Simulation summary

| crystal | space group | case | lab value | method | result |
|---|---|---|---|---|---|
| WGeO$_4$ | Pnna | -1% biaxial strain in the (001) plane | - | sX-LDA | computed lowest direct bandgap 1.454 eV |
| Sn$_3$SSe$_5$ | P3m1 | - | Sn3SSe5 (alloy, P-3m1): optical gap 1.41 eV (300 K, piezoreflectance) | rVV10 | computed lowest direct bandgap 0.427 eV |
| Ba2ZnO3 | Immm | - | - | HSE06 | computed lowest direct bandgap 3.638 eV |
| Ba$_2$AlBiO$_6$ (barium aluminum bismuth oxide) | Fm$\bar{3}$m | - | - | QSGW | computed lowest direct bandgap 2.408 eV |
| Li$_2$Ba$_2$PSb | P$\bar{6}$m2 | (11$\bar{2}$0)-oriented surface, 9.4 Å film | - | HSE06 | computed lowest direct bandgap 1.264 eV |
| Mg2Cd3S3Se2 | Imm2 | - | - | TASK | computed lowest direct bandgap 2.941 eV |
| MgHgS$_2$ (magnesium mercury sulfide) | R$\bar{3}$m | - | - | LDA | computed lowest direct bandgap 1.915 eV |
| AlHfTaO6 | P42nm | - | - | HSE06 | computed lowest direct bandgap 4.404 eV |
| Pb$_2$HgF$_6$ (lead mercury fluoride) | Immm | (1 1 0)-oriented surface, 10.0 Å film | - | HSE06 | computed lowest direct bandgap 4.474 eV |
| GeO$_2$ | Ibam | at 6 GPa | GeO2 (rutile, P42/mnm) at ambient pressure: band gap 4.6 eV (single crystal, spectroscopic ellipsometry) | HLE17 | computed lowest direct bandgap 3.606 eV |
| InGa$_2$BAs$_3$P | Cm | - | - | HISS | computed lowest direct bandgap 1.079 eV |
| InGaAlAs3 | Imm2 | on the lattice of InGaAlP3 | - | r2SCAN | computed lowest direct bandgap 1.559 eV |
| In$_2$Al$_4$P$_3$As$_3$ | P3m1 | - | - | r²SCANh | computed lowest direct bandgap 2.486 eV |
| HfZr3Se8 | R-3m | sheet, 1 layer | - | r²SCAN+D3(BJ) | computed lowest direct bandgap 0.843 eV |
| Ti2Pt3S5Se5 | Cm | sheet, 1 layer | - | HSE06+D3(BJ) | computed lowest direct bandgap 1.340 eV |
| Sn$_4$TiS$_4$Se$_6$ | P3m1 | +1.5% biaxial strain in the (0001) plane | - | HISS | computed lowest direct bandgap 1.571 eV |
| Pb$_3$SnSSe$_3$ | Cm | (0 1 0)-oriented surface, 4.2 Å film | - | HSE06 | computed lowest direct bandgap 2.152 eV |
| KNbTe2 | P-6m2 | - | - | HSE06 | computed lowest direct bandgap 0.942 eV |
| CdGeIn2O5 | P3m1 | - | - | MS2 | computed lowest direct bandgap 1.038 eV |
| TiPt2Se6 | C2/m | on the lattice of ZrPt2Se6 | - | HSE06 | computed lowest direct bandgap 0.899 eV |
| CdSbS$_2$Cl | C2/m | - | - | r2SCAN | computed lowest direct bandgap 1.925 eV |
| Hf3SiO8 | I-42m | - | - | TASK | computed lowest direct bandgap 6.115 eV |
| Pb$_2$Sn$_2$HgS$_5$ (lead tin mercury sulfide) | Cm | +1% biaxial strain in the (001) plane | - | HSE06 | computed lowest direct bandgap 1.079 eV; harmonic mean of the directional hole effective masses 0.381 m_e; E(ε) − E(0) 0.808 meV per atom; direction-averaged in-plane stress σ$_{ip}$ (positive for tension) 0.538 GPa |
| PtS$_2$ (platinum sulfide) | P6$_3$mc | - | - | SCAN | computed lowest direct bandgap 1.399 eV |